Calculated properties

| Compound | Space group | Case | Method | Result | lab value |
|---|---|---|---|---|---|
| ScPt₂In | #225 | - | r²SCAN | volumetric mass density 13.01 g/cm³; decomposition energy ΔE_d (compound minus competing phases) 12 meV per atom; E_coh per atom 5.46 eV atom⁻¹; D(E_F) 0.43 per eV per atom | - |
| Ba₃CuNbN₄ | #129 | no spin | r²SCAN | volumetric mass density 5.86 g/cm³; E_coh per atom 4.80 eV atom⁻¹; D(E_F) 0.34 per eV per atom | - |
| IrBe₃ | #223 | - | GGA-PBE | calculated electronic band gap 0.00 eV | - |
| ordered Hf₀.₅Zr₀.₅N | #187 | - | PET-MAD-S 1.6 (machine-learned potential) | lowest Γ-point phonon frequency excluding acoustic modes (imaginary reported as negative) 154.3 cm⁻¹ | - |
| KB₂O₃F | #143 | - | r²SCAN | formation enthalpy -2.71 eV atom⁻¹ | - |
| Bi₂Se₂Te | - | 2D slab, two layers, parallel, Se over Se | PBE+D3(BJ) | binding energy per unit area between the two layers 0.218 J/m2 | - |
| Pt₂CuAg | #166 | - | phonons alone in PBEsol, at 300 K | electron MFP at 300 K 26.7 nm | - |
| Pr₃Pd₆Ga₂ | #42 | - | r²SCAN | mean atomic volume 20.3 Å³ per atom | - |
| MgTeO₄(010) surface | #30 | - | band alignment in G0W0 (on r2SCAN's bands) | E_vac − E_VBM (G0W0, lowest-energy surface) 10.15 eV; surface EA (G0W0) 5.99 eV | - |
| ordered Ta₀.₅Nb₀.₅C | #123 | - | rSCAN | DOS within ~0.2 eV of E_F 0.314 states/eV per atom; average Fermi velocity 9.051 10⁵ m/s | - |
| Nb₂O₂Br₃Cl | #1 | - | r2SCAN+D4 | formation enthalpy -1.87 eV atom⁻¹ | - |
| CrVO4-type TlPO₄ | - | - | r2SCAN+rVV10 | volumetric mass density 6.44 g/cm³; decomposition energy ΔE_d (compound minus competing phases) -34 meV per atom; E_coh per atom 4.69 eV atom⁻¹ | - |
| Ga₂Cu | #164 | - | SevenNet-0 (machine-learned potential) | mean atomic volume 15.5 Å³ per atom | Ga2Cu (P4/mmm): volume = 15.59 Å³/atom (diffraction) |
| zircon-type ScPO4 | I41/amd | - | r²SCAN | high-frequency dielectric constant ε_∞ (r2SCAN) 3.55 | - |
| LaTcSi | #129 | - | r²SCAN | ρ_ph(300 K) along the best-conducting direction (r2SCAN) 68.66 μΩ cm; resistivity ratio of the least conductive to the most conductive direction at the r2SCAN level 1.33; phonon-limited resistivity at 77 K from the Ziman formula (r2SCAN) 14.06 μΩ cm; r2SCAN phonon-limited TCR at 300 K 0.36 % per K; Drude relaxation time at 300 K (r2SCAN) 10.3 fs; r2SCAN plasma frequency 2.52 eV | - |
| Ga₂InN₃ | #119 | - | LDA | conduction-band effective mass 0.11 m_0 | - |
| hexagonal Gd2O3 | P-3m1 | - | r²SCAN | formation enthalpy -3.69 eV atom⁻¹ | Gd2O3 (Ia-3): formation enthalpy = -1817.1 kJ/mol (298 K) |
| SrSnGe | #187 | - | r2SCAN+rVV10 | ab-plane ρ × λ 14.47 10⁻¹⁶ Ω m²; ρλ along the c-axis 27.58 10⁻¹⁶ Ω m² | - |
| PbSnO2 | P21/m | sheet, 2 layers | rev-vdW-DF2 | energy of cleavage 0.35 J/m2 | - |
| Cu | - | - | r²SCAN | DOS within ~0.2 eV of E_F 0.286 states/eV per atom; average Fermi velocity 11.41 10⁵ m/s; arithmetic mean of the Voigt and Reuss shear moduli 57.55 GPa; E_Hill 154.4 GPa; elastic stiffness c11 200.9 GPa; elastic stiffness c12 143.6 GPa | shear modulus = 46.4 GPa (annealed), Young's modulus = 120 GPa (hard drawn), C11 = 168 GPa (fcc, single crystal), C12 = 121 GPa (fcc, single crystal, 298 K) |
| HfMoN | #156 | on the lattice of HfMoC | GGA-PBEsol | room-temperature resistivity 22.1 μΩ cm | - |
| HfSiS | #129 | - | HSE | calculated electronic band gap 0.00 eV | band gap = 0 eV (PbFCl-type tetragonal, metallic, no gap) |
| ZrSnO₄ | #31 | - | an optimally tuned hybrid (PBE-based) | tuned amount of Fock exchange in the short range 24.8 %; Wannier spread Ω of the orbital used for tuning 1.00 Å² | - |
| TaW3 | Pm-3n | - | GGA-PBEsol | lowest Γ-point phonon frequency excluding acoustic modes (imaginary reported as negative) 94.75 cm⁻¹ | - |